r2SCAN meta-GGA predicts that monoclinic Ba5Mn6C2P6 (Pm) has an E_f of -0.8 eV atom⁻¹.

r2SCAN meta-GGA gives monoclinic BaTa2O3(AsO4)2 (Cm) an electronic part of the relative permittivity at the r²SCAN level of 3.56.

PET-OMAD-S (machine-learned potential) predicts that ScAu2 (I4/mmm) (remark: without LO-TO splitting) has a highest optical phonon frequency at Γ of 222 cm-1.

r2SCAN meta-GGA gives hcp Re (P6_3/mmc) (+1.5% biaxial strain in the (10-10) plane) a lowest Γ-point phonon frequency excluding acoustic modes (imaginary reported as negative) of -40.04 cm-1.

r2SCAN meta-GGA predicts that Ti2TlC MAX phase has a r2SCAN square-wire resistivity ρ (w = 8 nm, T = 300 K) of 20.5 uOhm cm.

r2SCAN+U predicts that orthorhombic BeNiMnO4 (Pnma) has a mass per unit volume of 5.07 g/cm3 and a ΔE vs. competing phases of 48 meV atom⁻¹.

r2SCAN meta-GGA predicts that monoclinic Pd5As (C2/m) has a mass per unit volume of 11.12 g/cm3, a ΔE vs. competing phases of -17 meV atom⁻¹, an E_coh of 4.17 eV atom⁻¹ and a DOS at the Fermi level of 0.49 per eV per atom. As measured, Pd5As (monoclinic) has a density of 11.33 g/cm³ (single crystal, measured density).

DFT (PBEsol) predicts that tetragonal HfRuPtSi2 (I-4m2) has a lowest Γ-point phonon frequency excluding acoustic modes (imaginary reported as negative) of 83.76 cm-1, an ab-plane electron-phonon resistivity at 300 K of 29.38 uOhm cm, a phonon-limited resistivity along the c axis at 300 K of 14.34 uOhm cm, a λ of 0.458 and an electron mean free path at 300 K of 6.463 nm.

r2SCAN meta-GGA gives CaScPd2 (P4/mmm) a mean atomic volume of 20 Å³ per atom.

r2SCAN+U gives MnFeF6 (P2/c) a current spin polarization along the optimal direction of 0.0 %, a maximum altermagnetic spin splitting of 0.00 eV, a mean altermagnetic band splitting of 0.000 eV and an energy gain of the most stable altermagnetic configuration over the lowest non-altermagnetic one of -13.8 meV per magnetic atom.

DFT (PBEsol) gives oldhamite (CaS) a mean atomic volume of 22 Å³ per atom. When it is measured, the volume is 23.03 Å³/atom (diffraction).

HSE06 hybrid DFT predicts that orthorhombic Au2BrCl (Cmm2) has a calculated minimum direct band gap of 2.80 eV.